First-principles data

At the HSE06 hybrid DFT level, PrTeI (space group Pmmn) shows a density of 4.57 g/cm³ and an energy above competing phases of 20 meV/atom.
According to DFT (PBEsol), Mg3Zr4N7 (space group Cmmm, no. 65) (wavelength: 1064, thickness: 10) has a least plasma energy over polarisations of 0.48 eV, a ratio of the second-greatest to the greatest of the three principal plasma energies of 0.84, a width of the clear window above the lowest plasmon of 0.73 eV, a reflectance at 1064 nm of 43 %, a plasmonic quality −ε1/ε2 at 1064 nm of 0.00 and a lightness L* of 59.
According to r2SCAN meta-GGA, Y2Zn3In (space group Fmmm, no. 69) has an interband ε2 (3 eV) of 9.5 and an interband ε2 (5 eV) of 8.1.
At the r2SCAN meta-GGA level, BiMgGa2O6 (space group C2/c, no. 15) shows a bulk modulus of 121 GPa.
At the r²SCAN with HSE06 band edges level, H in an interstitial position (H(i)) in Cu3In2GaSe6 (space group C2, no. 5) (in the growth regime where the defect forms most readily) (remark: further charges may be stable) shows a formation energy with Fermi level at valence band top (charge +1) of 1.10 eV and a formation energy with Fermi level at valence band top (charge -1) of 2.91 eV.
According to r2SCAN meta-GGA, a Sn substitutional on Ga (SnGa) in ZnGaAsS (space group R3m, no. 160) (site fraction 1/13) (remark: doubtful) has a substitution energy of 2.02 eV.
According to r2SCAN meta-GGA, GaAlTeO6 (space group P42nm, no. 102) has a static dielectric constant of 10.8.
In experiments on unstrained Mg3BN3 (P63/mmc), the volume is 12.46 Å³/atom (diffraction). According to DFT (PBEsol), low-pressure magnesium boron nitride (+1% biaxial strain parallel to (11-20)) has a volume of 12.5 Å³ per atom.
At the r²SCAN with HSE06 band edges level, an I substitutional on Se (ISe) in Ba2B4Se13 (space group P21/c, no. 14) (4e (0.46, 0.23, 0.94)) shows a unpaired electrons (charge +1) of 0.00, a unpaired electrons (charge 0) of 1 and a unpaired electrons (charge -1) of 0.00.
At the r²SCAN+rVV10 level, a Cu3Au(111) coating on Si-ended W5Si3(110) shows a work of separation of 2.73 J/m², a work of adhesion (at most twice the metal's surface energy) of 2.73 J/m² and a spacing of 1.61 Å.
According to rev-vdW-DF2, ordered Hf0.8Ti0.2SeTe (space group P3m1, no. 156) (-0.75% [1-100] uniaxial strain) has a density of states within about 0.4 eV of the Fermi level of 0.331 states/eV per atom, an energy relative to the unstrained cell of 0.478 meV/atom and a uniaxial stress, positive in tension of -0.661 GPa.
According to r2SCAN meta-GGA, the (10-10) wurtzite manganese selenide surface (3.6 Å thick film) (remark: not the ground state) has a surface ionization energy of 4.60 eV.